{"compound": "CrB-type PtZr", "method": "DFT (r2SCAN)", "wavenumber shift per unit pressure of the highest-lying mode [cm-1/GPa]": 2.3, "Grueneisen coefficient of the highest-lying vibrational mode": 2.12, "minimum mode Grüneisen parameter γ_min (ω ≥ 50 cm-1)": 1.4, "bulk modulus [GPa]": 175}
{"compound": "Fe6Ge6Hf", "space_group": "P6/mmm, no. 191", "method": "DFT (r2SCAN)", "wavenumber shift per unit pressure of the highest-lying mode [cm-1/GPa]": 5.2, "Grueneisen coefficient of the highest-lying vibrational mode": 2.26, "minimum mode Grüneisen parameter γ_min (ω ≥ 50 cm-1)": 0.7, "bulk modulus [GPa]": 144}
{"compound": "hexagonal Al4C4Si", "method": "DFT (r2SCAN)", "wavenumber shift per unit pressure of the highest-lying mode [cm-1/GPa]": 5.3, "Grueneisen coefficient of the highest-lying vibrational mode": 1.05, "minimum mode Grüneisen parameter γ_min (ω ≥ 50 cm-1)": -0.3, "bulk modulus [GPa]": 180, "measured": "bulk modulus 182 GPa (powder, 295 K, energy-dispersive synchrotron X-ray diffraction to 6 GPa)"}
{"compound": "Heusler Fe2MnSi", "method": "DFT (r2SCAN)", "remark": "In frozen waves, with the same functional and other k-points, the mode nearest to the one at 353 cm⁻¹ lies at 368, so that frequency is doubtful", "wavenumber shift per unit pressure of the highest-lying mode [cm-1/GPa]": 3.0, "Grueneisen coefficient of the highest-lying vibrational mode": 1.90, "minimum mode Grüneisen parameter γ_min (ω ≥ 50 cm-1)": 1.68, "bulk modulus [GPa]": 221}
{"compound": "EuIrP", "space_group": "P213, no. 198", "method": "DFT (r2SCAN)", "wavenumber shift per unit pressure of the highest-lying mode [cm-1/GPa]": 5.2, "Grueneisen coefficient of the highest-lying vibrational mode": 1.42, "minimum mode Grüneisen parameter γ_min (ω ≥ 50 cm-1)": 0.2, "bulk modulus [GPa]": 117}
{"compound": "AlBMgO4", "space_group": "Pnma, no. 62", "method": "DFT (r2SCAN)", "wavenumber shift per unit pressure of the highest-lying mode [cm-1/GPa]": 4.5, "Grueneisen coefficient of the highest-lying vibrational mode": 0.73, "minimum mode Grüneisen parameter γ_min (ω ≥ 50 cm-1)": 0.56, "bulk modulus [GPa]": 176}
{"compound": "NiSbY", "space_group": "F-43m, no. 216", "method": "DFT (r2SCAN)", "wavenumber shift per unit pressure of the highest-lying mode [cm-1/GPa]": 3.5, "Grueneisen coefficient of the highest-lying vibrational mode": 1.74, "minimum mode Grüneisen parameter γ_min (ω ≥ 50 cm-1)": 1.74, "bulk modulus [GPa]": 98}
{"compound": "LuO9Ta3", "space_group": "P21/m, no. 11", "method": "DFT (r2SCAN)", "wavenumber shift per unit pressure of the highest-lying mode [cm-1/GPa]": 2.0, "Grueneisen coefficient of the highest-lying vibrational mode": 0.32, "minimum mode Grüneisen parameter γ_min (ω ≥ 50 cm-1)": 0.2, "bulk modulus [GPa]": 154}